First-principles data

NaSrYH$_6$ (sodium strontium yttrium hydride) in P3, #143 by HSE -> calculated band gap 4.06 eV
FrInTe$_2$ (francium indium telluride) in P6$_3$/mmc, #194 by GGA-PBEsol -> calculated band gap 0.44 eV
K4NiPd3O8 in C2/m by HSE -> calculated band gap 1.47 eV
PbThO$_4$ (lead thorium oxide) in P2$_1$, #4 by HSE06+D3 -> calculated band gap 2.54 eV
EuMnTeO6 in P312 by HSE -> calculated band gap 0.89 eV
MnSn2 in I4/mcm, +2.4% uniaxial strain along [001] by PBEsol+DMFT -> calculated band gap 0.00 eV
CuNi2GeO6 in R3 by HSE (remark: doubtful) -> calculated band gap 0.00 eV
Sc$_3$GaN$_4$ (scandium gallium nitride) in I4/mmm, #139, at a pressure of 10 GPa by HSE -> calculated band gap 1.56 eV
KAg$_2$PS$_4$ in I$\bar{4}$2m, #121 by HSE -> calculated band gap 2.28 eV [experiment: optical gap 2.92 eV (at an unstated temperature, from a Tauc plot)]
CuCN in R3m, on the lattice of AgCN by GW (G₀W₀@r2SCAN) -> calculated band gap 4.84 eV
C$_4$H$_{18}$Cl$_4$MnN$_8$O$_4$ in P2$_1$/c, #14 by r2SCAN+rVV10 -> calculated band gap 3.29 eV
Ca5Al6O14 in Cmc21 by HSE -> calculated band gap 5.99 eV